Values from experiment

Q: What volume of the unit cell has been measured for CaH2O2 (P-3m1, 5 atoms per cell, 298 K, diffraction)?
A: 54.82 Å³.

Q: What volume of the unit cell has been measured for MnC4N6 (Pnnm, 22 atoms per cell, 123 K, diffraction)?
A: 335.9 Å³.

Task: give the experimental result for Mn2P (P321, Z = 3, diffraction).
Answer: volume of the unit cell 110.7 Å³

Task: give the experimental result for IrSn2 (cF12, Fm-3m, 12 atoms per cell).
Answer: volume of the unit cell 254.8 Å³

Task: give the experimental result for CeCO3F (bastnaesite, P-62c, Z = 6).
Answer: volume of the unit cell 433.5 Å³

Q: What volume of the unit cell has been measured for KO3 (body-centred tetragonal, I4/mcm, Z = 8)?
A: 523.3 Å³.

Task: give the experimental result for Be17Ru3 (1/1 approximant, Tsai-type, Im-3, 160 atoms per cell).
Answer: volume of the unit cell 1457 Å³

Q: What volume of the unit cell has been measured for Sr2LaTa3O11 (Immm, 34 atoms per cell, diffraction)?
A: 466.1 Å³.

Task: give the experimental result for BPd2 (Pnnm, 6 atoms per cell, diffraction).
Answer: volume of the unit cell 74.8 Å³

Task: give the experimental result for TbCoSi (P4/nmm, 6 atoms per cell, powder X-ray diffraction).
Answer: volume of the unit cell 105.1 Å³

Q: What volume of the unit cell has been measured for NaMnP2H10NO10 (Cc, 100 atoms per cell, diffraction)?
A: 902.4 Å³.

Q: What volume of the unit cell has been measured for Tm2Mn2O7 (Fd-3m, Z = 8, powder, X-ray diffraction)?
A: 954.7 Å³.

Task: give the experimental result for C4H5NO (P21, Z = 4, 100 K, diffraction).
Answer: volume of the unit cell 405.1 Å³

Task: give the experimental result for TmFe4Al8 (CeMn4Al8 type, I4/mmm, Z = 2).
Answer: volume of the unit cell 379.1 Å³

Task: give the experimental result for NdOs4As12 (filled skutterudite, Im-3, 34 atoms per cell).
Answer: volume of the unit cell 622.5 Å³

Q: What volume of the unit cell has been measured for Nd3InN (cubic, Pm-3m, 5 atoms per cell)?
A: 121.2 Å³.

Task: give the experimental result for Cs2PaCl6 (K2GeF6 type, P-3m1, 9 atoms per cell).
Answer: volume of the unit cell 298.6 Å³

Task: give the experimental result for Sr2RuO4 (I4/mmm, Z = 2, 100 K, synchrotron powder XRD).
Answer: volume of the unit cell 190.1 Å³

Task: give the experimental result for PrAg2In (Cu2MnAl type, Fm-3m, Z = 4).
Answer: volume of the unit cell 354.1 Å³

Task: give the experimental result for KCdAu3C6N6 (P312, Z = 1, 295 K, diffraction).
Answer: volume of the unit cell 335 Å³

Task: give the experimental result for MnZrF6 (hexagonal, LiSbF6 type, R-3, hexagonal axes, 24 atoms per cell, X-ray powder diffraction).
Answer: volume of the unit cell 407.7 Å³

Task: give the experimental result for MgO (NaCl type, Fm-3m, 8 atoms per cell, 298 K, fine powder, X-ray diffraction).
Answer: volume of the unit cell 74.71 Å³

Q: What volume of the unit cell has been measured for InSb (zincblende, F-43m, Z = 4)?
A: 270.2 Å³.

Task: give the experimental result for Fe(OH)2 (P-3m1, Z = 1, 300 K, neutron powder diffraction).
Answer: volume of the unit cell 42.48 Å³